With HSE06 hybrid DFT, we obtain for CeTe2Br2 (C2/m) a max abs(m) in Ce atomic spheres of 0.90 μ_B.
Calculations on Ga4V2O9 (P-3c1) with HSE06 hybrid DFT yield a max abs(m) in V atomic spheres of 1.53 μ_B.
With HSE06 hybrid DFT, we obtain for SrLaMnO4 (I4mm) a max abs(m) in Mn atomic spheres of 3.32 μ_B. Measurements on SrLaMnO4 (alloy, I4/mmm) find an ordered moment of 3.3 μB (for Mn, powder neutron diffraction).
Calculations on PbPaWO6 (P-31c) with HSE06 hybrid DFT yield a max abs(m) in W atomic spheres of 0.40 μ_B.
With HSE06 hybrid DFT, we obtain for KCuTiTeSe2 (Cmcm) a max abs(m) in Ti atomic spheres of 0.19 μ_B.
With HSE06 hybrid DFT, we obtain for UMo2O8 (Pban) a max abs(m) in U atomic spheres of 0.89 μ_B and a max abs(m) in Mo atomic spheres of 0.13 μ_B.
Calculations on AgMgNiF6 (C2/c) with HSE06 hybrid DFT yield a max abs(m) in Ni atomic spheres of 1.72 μ_B and a max abs(m) in Ag atomic spheres of 0.65 μ_B.
With HSE06 hybrid DFT, we obtain for copper(II) tantalate (CuTa2O6) (Immm) a max abs(m) in Cu atomic spheres of 0.75 μ_B.
With HSE06 hybrid DFT, we obtain for CuMg30FeO32 (P4/mmm) a max abs(m) in Fe atomic spheres of 3.37 μ_B and a max abs(m) in Cu atomic spheres of 0.77 μ_B.
With HSE06 hybrid DFT, we obtain for Sr2CrSbO6 (I4/m) a max abs(m) in Cr atomic spheres of 2.45 μ_B. In experiments on Sr2CrSbO6 (P-1), the ordered moment is 2.368 μB (for Cr, 2 K, neutron powder diffraction).
Calculations on Mn15O28 (P-1) with HSE06 hybrid DFT yield a max abs(m) in Mn atomic spheres of 3.55 μ_B.
With HSE06 hybrid DFT, we obtain for CuFeICl3 (P1) a max abs(m) in Fe atomic spheres of 3.87 μ_B, a max abs(m) in Cl atomic spheres of 0.13 μ_B and a max abs(m) in I atomic spheres of 0.13 μ_B.
Calculations on MnCr3O8 (Cmc2_1) with HSE06 hybrid DFT yield a max abs(m) in Mn atomic spheres of 2.72 μ_B, a max abs(m) in Cr atomic spheres of 1.76 μ_B and a max abs(m) in O atomic spheres of 0.12 μ_B.
Calculations on Sr2ZnTaO6 (P2_1/c) with HSE06 hybrid DFT yield a max abs(m) in O atomic spheres of 0.16 μ_B and a max abs(m) in Zn atomic spheres of 0.12 μ_B.
With HSE06 hybrid DFT, we obtain for Cs2RbAg2F7 (I4/mmm) a max abs(m) in Ag atomic spheres of 0.54 μ_B and a max abs(m) in F atomic spheres of 0.13 μ_B.
With HSE06 hybrid DFT, we obtain for Rb2NaVI6 (C2/m) a max abs(m) in V atomic spheres of 1.99 μ_B.
With HSE06 hybrid DFT, we obtain for PbMgNiF6 (P-31c) a max abs(m) in Ni atomic spheres of 1.76 μ_B.
With HSE06 hybrid DFT, we obtain for chromium metaphosphate (CrP3O9) (P-6c2) a max abs(m) in Cr atomic spheres of 2.46 μ_B.
With HSE06 hybrid DFT, we obtain for TlMnMoO6 (P312) a max abs(m) in Mn atomic spheres of 2.73 μ_B.
Calculations on K2MnAuBr6 (I4/m) with HSE06 hybrid DFT yield a max abs(m) in Mn atomic spheres of 4.42 μ_B and a max abs(m) in Au atomic spheres of 0.34 μ_B.
Calculations on NpSb2O6 (C2/m) with HSE06 hybrid DFT yield a max abs(m) in Np atomic spheres of 0.83 μ_B.
With HSE06 hybrid DFT, we obtain for Rb2NaVBr6 (Fm-3m) a max abs(m) in V atomic spheres of 1.83 μ_B.
With HSE06 hybrid DFT, we obtain for Na2CdUCl8 (P2/m) a max abs(m) in U atomic spheres of 1.87 μ_B.
With HSE06 hybrid DFT, we obtain for Ca2NiTe4O10Cl2 (P-1) a max abs(m) in Ni atomic spheres of 1.69 μ_B.